DFT results

- ZrTiTa4Mo6 in C2/m: optPBE-vdW heat of formation -0.11 eV atom⁻¹
- silver hafnium fluoride AgHfF6 in Fm-3m, cubic: r²SCAN magnitude of ms(Ag) with SOC 0.64 Bohr magnetons, total spin magnetic moment with spin-orbit coupling 0.99 μB per formula unit
- TaCoNi2 in Pmmn: r²SCAN Vzz(Ta) 6.67 ×10²¹ V/m², EFG asymmetry (Ta) 0.43, Ta quadrupolar coupling constant CQ (absolute value) 511 MHz, maximum tantalum nuclear quadrupole resonance (NQR) frequency 107 MHz, Vzz(Co) 2.48 ×10²¹ V/m², EFG asymmetry (Co) 0.17
- cesium copper carbide CsCuC2 in P4/mmm, tetragonal, fixed RbCuC2 cell: LDA (remark: without LO-TO splitting) highest Γ-point phonon frequency 1999 cm^-1 [measured: unstrained CsCuC2 (P42/mmc): highest zone-centre phonon 1945 cm⁻¹ (powder, Raman)]